orthorhombic Hf$_4$CuGa$_3$ (Pmm2, no. 25) / r²SCAN / mean Bader charge on hafnium atoms 1.39 e / mean Bader charge on copper atoms -1.44 e / mean Bader charge on gallium atoms -1.37 e
tetragonal AlPTe$_4$ (P$\bar{4}$2c, no. 112) / r2SCAN+rVV10 / 11 component of the elastic stiffness tensor in Voigt notation 46.1 GPa / 12 component of the elastic stiffness tensor in Voigt notation 1.7 GPa / 13 component of the elastic stiffness tensor in Voigt notation 11.6 GPa / 33 component of the elastic stiffness tensor in Voigt notation 25.2 GPa / 44 component of the elastic stiffness tensor in Voigt notation 9.2 GPa / 66 component of the elastic stiffness tensor in Voigt notation 1.8 GPa
chalcopyrite BeSnAs$_2$ / derived from AMSET without the carriers' screening of phonons (r2SCAN's bands fitted to HSE06's, with spin-orbit coupling), and from the phonons' Boltzmann equation (r2SCAN) / peak n-type ZT at 300 K with the calculated lattice thermal conductivity 0.0238
trigonal hafnium diselenide (0001) on chalcopyrite magnesium germanium phosphide (110) / r2SCAN+rVV10 with HSE06 band edges / valence-band offset (HfSe$_2$ minus MgGeP$_2$) -0.14 eV / conduction-band offset (HfSe$_2$ minus MgGeP$_2$) -1.23 eV
delafossite copper(I) ferrite (R$\bar{3}$m, no. 166) / r2SCAN+U / 11 component of the elastic stiffness tensor in Voigt notation 221 GPa / 12 component of the elastic stiffness tensor in Voigt notation 82.7 GPa / 13 component of the elastic stiffness tensor in Voigt notation 120 GPa / 33 component of the elastic stiffness tensor in Voigt notation 465 GPa / 44 component of the elastic stiffness tensor in Voigt notation 25.0 GPa / 14 component of the elastic stiffness tensor in Voigt notation -0.4 GPa [experiment: C12 110 GPa (100 K, ultrasonic sound velocity)]
inverse spinel dizinc stannate (Imma, no. 74), point defect $\mathrm{Co_{Sn}}$ / r2SCAN with HSE06 band edges / ε(0/+) − E$_v$ 0.71 eV / donor ionization energy (0/+) 2.11 eV / acceptor ionization energy (-/0) 1.67 eV / E$_c$ − ε(-/0) 1.15 eV
K2ZrTe3O12 (R-3m) / r²SCAN / convex hull distance ΔE$_{hull}$ 0.0 meV per atom / cohesive energy 4.42 eV/atom / ρ 4.53 g/cm³ / E$_{form}$ (SOC) -1.729 eV/atom
In4NSb3 (Pmm2) / HSEsol / average volume per atom 28 A^3/atom
hexagonal Ca$_5$V$_3$O$_{12}$Cl (P6$_3$/m, no. 176) / r²SCAN / electron mass m* in the basal (ab) plane 18 m_e / electron effective mass along [001] 8.2 m_e
orthorhombic MgTe$_2$O$_5$ (Pbcn, no. 60) / r²SCAN / ω$_{LO}$,max 805 cm-1
Ga2TeSeS (Cc) / r2SCAN+rVV10 / Ga 4s orbital occupancy per atom 1.1 / Ga 4s-band center vs. VBM (occupied states) -7.10 eV / Ga 4p orbital occupancy per atom 1.8 / Te 5s orbital occupancy per atom 1.7 / Te 5s-band center vs. VBM (occupied states) -10.68 eV / Te 5p orbital occupancy per atom 4.1
monoclinic Mg$_2$TaNb$_3$N$_6$ (C2/m, no. 12) / r²SCAN / reflectivity at 450 nm 53 % / reflectivity at 550 nm 55 % / reflectivity at 633 nm 57 % / reflectivity at 650 nm 57 %
tetragonal ordered Mg$_{0.5}$Zn$_{0.5}$Au (P4/mmm, no. 123) / r²SCAN / plasma frequency ω$_p$ 8.82 eV / rms Fermi velocity ⟨v_F²⟩^(1/2) 14.1 ×10⁵ m/s / ρλ 9.13 ×10⁻¹⁶ Ω m² / ħω_p,min 8.72 eV / Drude plasma energy (maximum over directions) 8.87 eV / ρ$_{0λ}$ along the best axis 8.98 ×10⁻¹⁶ Ω m²
tetragonal Cr$_5$B$_2$P (I4/mcm, no. 140) / r2SCAN+SOC / spin magnetisation 0.59 T
tetragonal CuHg$_2$BSe$_4$ (I$\bar{4}$, no. 82) / r²SCAN / B$_0$ 67 GPa
tetragonal NiRh$_4$Ga$_5$ (P4/mmm, no. 123) / r²SCAN / shortest Ni–Ga bond length 2.51 Å / shortest Rh–Ga bond length 2.59 Å
orthorhombic Cu$_2$NiTeO$_6$ (I2$_1$2$_1$2$_1$, no. 24) / r2SCANh / band gap calculated with the r2SCANh hybrid functional 2.38 eV / r²SCANh direct–fundamental gap difference 0.04 eV
Mg3HgTe4 (P-43m), Li on Hg's site / r2SCAN+rVV10 with HSE06 band edges (remark: further charges may be stable) / acceptor ionization energy (-/0) 0.35 eV / E$_c$ − ε(-/0) 1.64 eV
Cs4PaO2(CO3)3 (C2/c) / r²SCAN / one-dimensional rms displacement of Cs atoms at 298 K 0.158 Å / one-dimensional rms displacement of Pa atoms at 298 K 0.114 Å / one-dimensional rms displacement of C atoms at 298 K 0.136 Å / one-dimensional rms displacement of O atoms at 298 K 0.166 Å
ScAg3As2O8 (C2/m) / HSE06 / theoretical min. direct gap 2.836 eV
tetragonal Ho$_2$Ni$_2$Sn (P4/mbm, no. 127) / r²SCAN / average atomic basin volume of holmium from Bader analysis 16.1 Å^3 / average atomic basin volume of nickel from Bader analysis 18.3 Å^3 / average atomic basin volume of tin from Bader analysis 27.4 Å^3
vacancy-ordered double perovskite cesium hexaiodotellurate(IV) / r2SCAN+rVV10 / ΔE$_f$ -1.0 eV/atom
monoclinic Sc$_2$InAl$_2$N$_5$ (C2/m, no. 12), +2% isotropic strain within the (001) plane / r2SCAN+D3(BJ)-ATM / relative permittivity ε$_r$ (electronic contribution, averaged over directions) 7.124 / zero-frequency electronic refractive index (directional average) 2.669
monoclinic LiBa$_2$ReN$_4$ (P2$_1$/m, no. 11), point defect $\mathrm{V_{Li}}$ / r2SCAN with HSE06 band edges (remark: further charges may be stable) / unpaired-spin count for q = 0 1 / unpaired-spin count for q = -1 0.00
trigonal beryllium monosulfide (P$\bar{3}$m1, no. 164), -2% isotropic strain within the (0001) plane / PBEsol+D3(BJ) (remark: without LO-TO splitting) / highest phonon wavenumber at q = 0 (without LO–TO splitting) 648 cm-1
(11$\bar{2}$0)-oriented rhombohedral FePt$_2$Au surface (R$\bar{3}$m, no. 166), film thickness 5.5 Å / HSE12s (remark: doubtful: it includes the strain energy of another functional's geometry) / specific surface energy 1.5 J m-2
tetragonal K$_5$La$_4$Si$_4$O$_{16}$F (I$\bar{4}$, no. 82), mobile holes (h⁺) / r2SCAN+SOC (remark: The holes are so heavy that they may hop rather than move in bands, which the calculation assumes) / Seebeck coefficient α for a doping density of 1e+18/cm³ at 300 K 782 μV K⁻¹ / Seebeck coefficient α for a doping density of 1e+19/cm³ at 300 K 583 μV K⁻¹ / Seebeck coefficient α for a doping density of 1e+20/cm³ at 300 K 385 μV K⁻¹ / Seebeck coefficient α for a doping density of 1e+21/cm³ at 300 K 188 μV K⁻¹
BaDy2PdO5 (P4/mbm), at 300 K / r²SCAN / median phonon mean free path for heat conduction 10 nm / thermal-conductivity-weighted median phonon group velocity 2.5 km/s / median lifetime of heat-carrying phonons 4.6 ps
MgPd4Au3 (I4/mmm), (101) surface, ending in Au over Pd and Mg / r²SCAN / WF 4.8 eV
Li2AsP (P21/c) / r²SCAN / theoretical band gap 0.8 eV
monoclinic Ag$_2$GaSn (P2$_1$/m, no. 11) / r²SCAN / mean Bader charge on silver atoms -0.26 e / mean Bader charge on gallium atoms 0.26 e / mean Bader charge on tin atoms 0.26 e
monoclinic Ca$_2$MgScS$_4$ (P2/m, no. 10) / r²SCAN / electric field gradient (EFG) V$_{zz}$ at magnesium nuclei 0.23 ×10²¹ V/m² / η of the EFG at Mg 0.65 / magnitude of e²qQ/h at the Mg site 1.10 MHz / highest zero-field quadrupole resonance frequency of the Mg nuclei 0.308 MHz / electric field gradient (EFG) V$_{zz}$ at scandium nuclei 0.63 ×10²¹ V/m² / η of the EFG at Sc 0.54